Al2 Ge1 N4 Zn1 [Pmn2₁], temperature: 300 | r2SCAN | lattice thermal conductivity in its best direction at 300 K by the Boltzmann equation in r2SCAN: 77.54 W/(m K) | mean lattice thermal conductivity with one isotope of each element at 300 K by the Boltzmann equation in r2SCAN: 77.87 W/(m K) | share of the heat-carrying phonons' scattering that is by four-phonon collisions at 300 K by the Boltzmann equation in r2SCAN: 3.0 % | free path beyond which half of the heat is carried at 300 K by the Boltzmann equation in r2SCAN: 618.5 nm | lattice thermal conductivity along a at 300 K by the Boltzmann equation in r2SCAN: 77.54 W/(m K) | lattice thermal conductivity along b at 300 K by the Boltzmann equation in r2SCAN: 63.62 W/(m K)
Lu1 O4 P1 [P4/nbm] | HSE06 | calculated smallest direct gap: 6.743 eV [experiment: Lu1 O4 P1 (I41/amd): optical gap = 8.6 eV (host exciton creation energy)]
LuHoGe₂O₇ [P4₁2₁2], random alloy | r2SCAN | mixing energy: 0.3 meV/atom | interaction parameter: 0.006 eV per shared site | density: 7.08 g/cm³ | volume above Vegard's law: 0.0 %
Cs2TlI3 [Immm] | r²SCAN+rVV10 | distance to the next valence band: 0.42 eV
Co1 Fe5 Sc3 [P-3m1] | r2SCAN | mean energy of a set of vacancies: 2.99 eV
BaCoTaO5 [C2/c] | r²SCAN+U (remark: elastically unstable) | elastic constant (C11): 154 GPa | elastic constant (C12): 67.5 GPa | elastic constant (C13): 89.2 GPa | elastic constant (C22): 260 GPa | elastic constant (C23): 96.6 GPa | elastic constant (C33): 237 GPa
ordered CdTe₀.₂₅Se₀.₇₅ [Pmm2], Te_Se center, Wyckoff position 2g (0, 0.26, 0.78), chemical potential limit giving the lowest defect formation energy | r²SCAN+rVV10 with HSE06 band edges | formation energy with Fermi level at valence band top (charge 0): 0.01 eV
Al1 Ga1 S4 Zn1 [I-4], at 600 kelvin | r2SCAN | median free path (heat carriers): 89 nm | median speed (heat carriers): 3.0 km/s | median lifetime (heat carriers): 26 ps
double perovskite Sr₂CeIrO₆ | r2SCAN | states at the Fermi level per eV per atom of its element (Sr 4d): 0.018 | states at the Fermi level per eV per atom of its element (Ce 5d): 0.016 | states at the Fermi level per eV per atom of its element (Ce 4f): 0.20 | states at the Fermi level per eV per atom of its element (Ir 5d): 0.86 | states at the Fermi level per eV per atom of its element (O 2p): 0.070
Tb3Cu3Sb4 [I-43d] | r2SCAN | elastic constant (C11): 159 GPa | elastic constant (C12): 46.0 GPa | elastic constant (C44): 55.7 GPa
Ba1 N2 Nb2 O4 Pb1 [I4mm] | MACE-MPA-0 (machine-learned potential) (remark: doubtful: it relaxed to a cell whose proportions differ from the given one's by over 8%) | highest zone-centre vibration of the computed cell: 861.7 cm⁻¹ | energy of mixing from PbNbNO2 and BaNbNO2 in the I4cm structure: 1.545 meV/atom
Am1 O7 P2 [Pca2₁] | r2SCAN | sizes of spin moments (with spin-orbit coupling, Am): 4.40 μB | net spin moment (with spin-orbit coupling): 4.83 μB per formula unit